Cu2HoBaO5 [P4/mmm] by PBEsol, harmonic → upper bound over lower bound of the lowest phononic bandgap from DFT-PBEsol (taken as 1 without a gap) 1, E_ZPE from PBEsol phonons 50.7 meV/atom, vibrational entropy at 298 K (PBEsol) 217.8 J/(mol K)
In3Ni2 [P-3m1] by PBEsol, harmonic → upper bound over lower bound of the lowest phononic bandgap from DFT-PBEsol (taken as 1 without a gap) 1, E_ZPE from PBEsol phonons 25.7 meV/atom, vibrational entropy at 298 K (PBEsol) 187.5 J/(mol K)
V2ZrMnO8 [I-4m2] by PBEsol, harmonic → upper bound over lower bound of the lowest phononic bandgap from DFT-PBEsol (taken as 1 without a gap) 1.01, E_ZPE from PBEsol phonons 69.6 meV/atom, vibrational entropy at 298 K (PBEsol) 244 J/(mol K)
ZnMo2Ti3 [P-3m1] by PBEsol, harmonic → upper bound over lower bound of the lowest phononic bandgap from DFT-PBEsol (taken as 1 without a gap) 1, E_ZPE from PBEsol phonons 34.4 meV/atom, vibrational entropy at 298 K (PBEsol) 180.0 J/(mol K)
Ru2LiSb [Fm-3m], element: Sb by PBEsol, harmonic → upper bound over lower bound of the lowest phononic bandgap from DFT-PBEsol (taken as 1 without a gap) 1.8, E_ZPE from PBEsol phonons 41.8 meV/atom, vibrational entropy at 298 K (PBEsol) 114.0 J/(mol K), PBEsol harmonic phonon heat capacity CV at 298 K 88.8 J/(mol K), Sb-projected mean phonon frequency from PBEsol 167 cm^-1, single-axis r.m.s. vibration amplitude of antimony at 298 K calculated with the PBEsol functional 0.069 Å
Ta4Pb3O13 [R3m], element: Pb by PBEsol, harmonic → upper bound over lower bound of the lowest phononic bandgap from DFT-PBEsol (taken as 1 without a gap) 1, E_ZPE from PBEsol phonons 58.5 meV/atom, vibrational entropy at 298 K (PBEsol) 504 J/(mol K), Pb-projected mean phonon frequency from PBEsol 73 cm^-1, PBEsol average force constant of lead 112 N/m, single-axis r.m.s. vibration amplitude of lead at 0 K calculated with the PBEsol functional 0.039 Å
Na2TiF6 [P-31m] by PBEsol, harmonic → upper bound over lower bound of the lowest phononic bandgap from DFT-PBEsol (taken as 1 without a gap) 1.42, E_ZPE from PBEsol phonons 49.7 meV/atom, vibrational entropy at 298 K (PBEsol) 228.6 J/(mol K)
layered CoLiO2, element: Li by PBEsol, harmonic → upper bound over lower bound of the lowest phononic bandgap from DFT-PBEsol (taken as 1 without a gap) 1, E_ZPE from PBEsol phonons 76.3 meV/atom, vibrational entropy at 298 K (PBEsol) 54.0 J/(mol K), PBEsol harmonic phonon heat capacity CV at 298 K 72.0 J/(mol K), Li-projected mean phonon frequency from PBEsol 339 cm^-1, single-axis r.m.s. vibration amplitude of lithium at 298 K calculated with the PBEsol functional 0.111 Å; vs expt.: standard entropy = 52.44 J/(mol K) (298.15 K, adiabatic calorimetry), heat capacity = 71.56 J/(mol K) (298.15 K, adiabatic calorimetry)
ZnNaP [P63/mmc], element: Na by PBEsol, harmonic → upper bound over lower bound of the lowest phononic bandgap from DFT-PBEsol (taken as 1 without a gap) 1.44, E_ZPE from PBEsol phonons 33.5 meV/atom, vibrational entropy at 298 K (PBEsol) 99.6 J/(mol K), PBEsol harmonic phonon heat capacity CV at 298 K 69.3 J/(mol K), Na-projected mean phonon frequency from PBEsol 139 cm^-1, single-axis r.m.s. vibration amplitude of sodium at 298 K calculated with the PBEsol functional 0.146 Å
LaCF [C2/m] by PBEsol, harmonic → upper bound over lower bound of the lowest phononic bandgap from DFT-PBEsol (taken as 1 without a gap) 1.05, E_ZPE from PBEsol phonons 55.6 meV/atom, vibrational entropy at 298 K (PBEsol) 78.0 J/(mol K), PBEsol harmonic phonon heat capacity CV at 298 K 62.7 J/(mol K)
Cd2Sm [P6/mmm] by PBEsol, harmonic → upper bound over lower bound of the lowest phononic bandgap from DFT-PBEsol (taken as 1 without a gap) 1, E_ZPE from PBEsol phonons 17.5 meV/atom, vibrational entropy at 298 K (PBEsol) 139.8 J/(mol K)
Ag2Tl2TeS [Pmn21] by PBEsol, harmonic → upper bound over lower bound of the lowest phononic bandgap from DFT-PBEsol (taken as 1 without a gap) 1, E_ZPE from PBEsol phonons 15.0 meV/atom, vibrational entropy at 298 K (PBEsol) 327.0 J/(mol K)